First-principles data

## monoclinic yttrium tantalum oxide (YTa3O9) (#11), (10-2) surface
r2SCAN+rVV10 results
surface ionization energy: 7.19 eV

## trigonal strontium palladium iridium oxide (SrPdIrO6) (#163), temperature: 600 K
DFT (r2SCAN) results
cutoff frequency for 50% of the phonon heat transport in 100 nm grains: 70 cm-1
cutoff frequency for 90% of the phonon heat transport in 100 nm grains: 200 cm-1

## tetragonal Ni2CaSiAs (#107)
DFT (r2SCAN) results
spectral width of the hyperbolic regime: 0.00 eV
average imaginary part of the interband relative permittivity (800–2500 nm): 24

## cubic Rh (#225), under biaxial strain of +2% in the (110) plane
DFT (PBEsol) results
electronic density of states near the Fermi level (within about 0.2 eV): 1.378 states/eV per atom
average band velocity magnitude at EF: 5.807 10⁵ m/s
energy relative to the unstrained structure: 20.33 meV per atom
half-trace of the in-plane stress tensor (compression negative): 11.49 GPa

## tetragonal barium lanthanum manganese oxide (BaLaMn2O5) (#123)
hybrid DFT (HSE06) results
calculated band gap: 0.00 eV

## rhombohedral Mg2CaTeO6 (#146), temperature: 300 K
DFT (r2SCAN) results
lattice heat conductivity: 6.9 W/(m K)
lattice contribution to thermal conductivity in the isotopically pure limit: 6.9 W/(m K)
lattice thermal conductivity of a polycrystal with 100 nm grains: 4.5 W/(m K)
lattice heat diffusivity: 2.6 mm²/s
CV/V: 2.64 MJ/(m³ K)
specific-heat-weighted anharmonic phonon linewidth in percent of frequency: 1.8

## tetragonal cesium yttrium telluride (CsYTe4) (#125)
r2SCAN+rVV10 shifted to the HSE06 gap results
static refractive index n(0): 2.95
ε∞: 8.72
refractive index at a wavelength of 589 nm: 3.99
long-wavelength refractive-index anisotropy: 0.818
double refraction for 589 nm light: 1.855
threshold energy for direct absorption of 1 per micrometer: 1.96 eV

## orthorhombic SiSe (#36), electrons in the conduction band
r2SCAN + spin-orbit coupling results
remark: The undoped crystal's own electrons and holes change the coefficient by 10 μV/K or more up to 10¹⁸ per cm³ at 600 K and up to 10¹⁹ at 900 K, and the second set's often at heavier doping and lower temperature too. Those values hang on the gap, and on giving electrons and holes the same relaxation time. r2SCAN usually makes a gap too narrow. HSE06 gives these bands a gap of 1.01 eV
peak relaxation-time-normalized power factor at 300 K with S at least 100 μV K⁻¹ in absolute value: 6.0 ×10¹⁰ W/(m K² s)
peak relaxation-time-normalized power factor at 900 K with S at least 100 μV K⁻¹ in absolute value: 33 ×10¹⁰ W/(m K² s)

## half-Heusler RuNbSb (#216), start: r²SCAN
G0W0@r2SCAN results
minimum direct G0W0 band gap (r2SCAN starting point): 1.76 eV
energy difference between the lowest direct and fundamental quasiparticle gaps (G₀W₀, r²SCAN starting point): 1.17 eV

## rhombohedral ZnCdSeTe (#160)
DFT (r2SCAN) results
cell length a: 4.305 angstrom
lattice constant c: 21.49 angstrom
ρ: 5.553 g/cm^3
mean nearest-neighbor separation: 2.606 angstrom

## BaZrN2 (P4/nmm), Zr vacancy
r2SCAN with HSE06 band edges results
unpaired-spin count for q = +2: 0.00
unpaired-spin count for q = +1: 1
unpaired-spin count for q = -3: 1
unpaired-spin count for q = -4: 0.00

## MgZnSe2 (Cm), neutral Zn vacancy (site 1 of 3), 24-atom cell
AM05 results
total spin magnetic moment of the cell: 1.962 μB
largest on-site spin moment: 0.490 μB

## cubic Co28Al intermetallic (#217)
DFT (r2SCAN) results
Co 3d orbital occupancy per atom: 7.8
Co 3d-band center vs. EF (occupied states): -3.00 eV
Al 3p orbital occupancy per atom: 2.7
Al 3p-band center vs. EF (occupied states): -4.46 eV

## orthorhombic Pd5Sn3 intermetallic (#65)
DFT (r2SCAN) results
K0: 140 GPa

## monoclinic C12H6Se6 (#15)
rVV10 results
V/N: 15.3 Å^3/atom
observed: volume 16.01 Å³/atom (295 K, diffraction)

## monoclinic calcium bismuth ruthenium oxide (CaBi3Ru4O14) (#5)
DFT (r2SCAN) results
density of states at the Fermi energy including spin-orbit interaction: 0.20 per eV per atom

## tetragonal BaPdAuGa2 intermetallic (#129)
DFT (r2SCAN) results
spectral width of the hyperbolic regime: 0.00 eV
average imaginary part of the interband relative permittivity (800–2500 nm): 43

## monoclinic iron tantalum sulfide (FeTa2S6) (#12)
r2SCAN+rVV10 results
main component Vzz of the EFG tensor at Fe: 1.69 ×10²¹ V/m²
iron electric field gradient (EFG) asymmetry parameter: 0.97
main component Vzz of the EFG tensor at Ta: -7.82 ×10²¹ V/m²
tantalum electric field gradient (EFG) asymmetry parameter: 0.64
magnitude of CQ(Ta): 599 MHz
maximum tantalum nuclear quadrupole resonance (NQR) frequency: 123 MHz

## SrCuVO4(OH) (P212121)
r2SCAN shifted to the HSE06 gap results
na(589 nm): 1.98
refractive index along the b axis at 589 nm: 1.92
refractive index along the c axis at 589 nm: 1.92

## monoclinic ytterbium vanadium oxide (YbV4O8) (#14)
hybrid DFT (HSE06) results
largest magnitude of the magnetisation integrated over one V-centred atomic sphere: 1.52 μB
largest magnitude of the magnetisation integrated over one Yb-centred atomic sphere: 0.98 μB

## cubic Ti6AuIn intermetallic (#200)
DFT (r2SCAN) results
K0: 125 GPa

## SrNb2O6 (P63/mcm)
DFT (r2SCAN) results
magnitude of CQ(Nb): 2.83 MHz
maximum niobium nuclear quadrupole resonance (NQR) frequency: 0.471 MHz
main component Vzz of the EFG tensor at O: 1.01 ×10²¹ V/m²
oxygen electric field gradient (EFG) asymmetry parameter: 0.75
magnitude of CQ(O): 0.628 MHz
maximum oxygen nuclear quadrupole resonance (NQR) frequency: 0.173 MHz

## triclinic C22H14F2 (#2)
r2SCAN+rVV10 results
V/N: 9.6 Å^3/atom

## orthorhombic PdLa2SiO6 (#51)
DFT (r2SCAN) results
formation energy: -2.82 eV per atom

## orthorhombic Ta5Co intermetallic (#65)
hybrid DFT (HSE06) results
net magnetization: 0.12 μB per atom

## CuAu-I AlGaAs2
DFT (r2SCAN) results
B/G ratio: 1.61
compressional wave velocity: 5.50 km/s
sound velocity vT (shear mode): 3.21 km/s
average speed of sound: 3.56 km/s
Debye temperature: 374 K
minimum lattice thermal conductivity: 0.82 W/(m K)

## rhombohedral potassium actinium protactinium selenide (K4Ac3PaSe8) (#166)
r2SCAN+rVV10 results
Pa 5f orbital occupancy per atom: 2.0
Pa 5f-band center vs. EF (occupied states): -0.87 eV
Se 4p orbital occupancy per atom: 4.7
Se 4p-band center vs. EF (occupied states): -3.79 eV

## triclinic C18H14N4O2 (#2)
r2SCAN+rVV10 shifted to the HSE06 gap results
RI at 589 nm (vibration direction 46° from b): 1.59
index of refraction at 21° to the a-axis for a wavelength of 589 nm: 1.97
refractive index n for 589 nm light polarised at 39° to the c axis: 2.18

## orthorhombic AlSn3Cu2 intermetallic (#42), uniaxially strained by -2.4% along [010]
revTPSS results
electronic density of states near the Fermi level (within about 0.2 eV): 0.359 states/eV per atom

## monoclinic MgKBr2Cl (#11)
r2SCAN+rVV10 results
me* along b: 0.31 mₑ
electron mass 8° off the c-axis: 0.38 mₑ
me* at 8° from the (100) plane normal: 0.41 mₑ

## CuAu-I ordered GaInAs2, Be–Be complex (Be_Ga–Be_Ga), ordered alloy
hybrid DFT (HSE06) results
remark: Be_Ga–Be_Ga(-2) can rearrange into a lower defect
binding energy of the complex for p-type limit, EF = Ev (energy cost of separating the pair): -0.30 eV
binding energy of the complex for EF = Ev + Eg/2 (energy cost of separating the pair): -0.30 eV
binding energy of the complex for n-type limit, EF = Ec (energy cost of separating the pair): -0.30 eV
binding energy of the complex for neutral pair from neutral constituents (energy cost of separating the pair): -0.30 eV

## trigonal sodium calcium yttrium chloride (NaCaYCl6) (#163)
r2SCAN+rVV10 results
convex hull distance ΔE_hull: 7 meV per atom
crystal binding energy relative to isolated atoms: 4.34 eV per atom
ρ: 2.48 g/cm^3